| Formula | Symmetry | System | Functional | Effective mass of electrons [m₀] | measured |
|---|---|---|---|---|---|
| Cs4ZnSbCl3 | Pmn21 | - | r²SCAN | 0.28 | - |
| SrMg2Sb2 | P-3m1 | - | rev-vdW-DF2 | 0.25 | - |
| AlBN2 | R3m | (0001) biaxial strain, ε = +3% | GGA-PBEsol | 0.40 | - |
| zincblende ZnS | - | pressure: 4.5 GPa | GGA-PBEsol | 0.18 | ZnS (zincblende, F-43m) at ambient pressure: electron mass 0.34 m_e (average mass at zone centre) |
| wurtzite AlSb | - | - | GGA-PBEsol | 0.15 | AlSb (zincblende, F-43m): electron mass 0.39 m_e (X minimum) |
| half-Heusler HfPtGe | - | - | GGA-PBE | 1.00 | - |
| GaAs | - | - | GGA-PBEsol | 0.02 | electron mass 0.067 m_e (zinc blende, literature value) |
| BiSI | P4/mmm | - | r2SCAN+D4 | 0.09 | - |